BiNi3S3 (C2)
functional: r²SCAN
net magnetization: 0.00 μB per atom

Ra2YInO5 (Ima2)
functional: r²SCAN
density: 7.27 g/cm3
formation energy with respect to competing phases: -5 meV atom⁻¹
crystal binding energy relative to isolated atoms: 5.41 eV/atom

Bi6MoO12 (R-3), gap: HSE06
functional: the Bethe-Salpeter equation (on r2SCAN's bands, from HSE06's gap)
first optically allowed excitonic transition energy (using the HSE06 bandgap): 2.76 eV

CrRuOs (Ama2)
functional: r²SCAN
bulk modulus: 253 GPa

LiRuGa2 (Fm-3m)
functional: PBEsol
density: 7.692 g/cm3
mean nearest-neighbour (NN) spacing: 2.589 angstrom
a-axis lattice constant: 5.978 angstrom
average distance from the Ru site to its 8 nearest neighbors: 2.589 angstrom
experiment: a = 6.077 Å (diffraction)

rock-salt ScAs (Fm-3m), at 8 GPa
functional: PBEsol
a-axis lattice constant: 5.278 angstrom
density: 5.416 g/cm3
mean nearest-neighbour (NN) spacing: 2.639 angstrom
shortest Sc–neighbor distance in the first coordination shell: 2.639 angstrom
first-shell Sc bond distance (max.): 2.639 angstrom
relative volume change: -7.181 %
experiment: ScAs (NaCl type, Fm-3m) at ambient pressure: a = 5.487 Å

NbO(PO4) (P4/n)
functional: r2SCAN+rVV10
density: 4.10 g/cm3
formation energy with respect to competing phases: -51 meV atom⁻¹
crystal binding energy relative to isolated atoms: 6.24 eV/atom

Pd3Rh (Pm-3m, No. 221)
functional: PBEsol
average DOS within approximately ±0.4 eV of the Fermi level: 1.670 states/eV per atom
G_H: 78.44 GPa
aggregate Young's modulus Y (VRH): 210.9 GPa
highest zone-center phonon frequency of the computed cell: 231.4 cm⁻¹
mixing enthalpy (reference states: Pd and Rh, both in space group Fm-3m): 77.22 meV atom⁻¹
Poisson's ratio from the Hill-averaged bulk and shear moduli: 0.344

hcp Y (P63/mmc), at 4 GPa
functional: MEAM (force field)
volume per atom: 30.7 Å^3/atom
experiment: Y (P63/mmc) at ambient pressure: volume 33.18 Å³/atom (diffraction)

cristobalite-like boron phosphate, +0.5% biaxial strain in the (001) plane
functional: HSE06@PBE
calculated lowest direct bandgap: 9.744 eV

Li2InGaTe4 (I-4)
functional: PBEsol
bulk modulus: 28 GPa

K2Mn2TeO6 (C2/m, No. 12)
functional: r2SCAN+U
net magnetization: 0.00 μB per atom

Sc2NiAl4Si2 (I4/mmm)
functional: r²SCAN
net magnetization: 0.00 μB per atom

Al2O2ClF (P21/m, No. 11)
functional: vdW-DF-cx
net magnetization: 0.00 μB per atom

PrRhTe (I41md, No. 109)
functional: r²SCAN
remark: 4f moments left out
net magnetization: 0.00 μB per atom

LiAsTe2 (Cc, No. 9)
functional: HSE06
calculated minimum direct band gap: 0.86 eV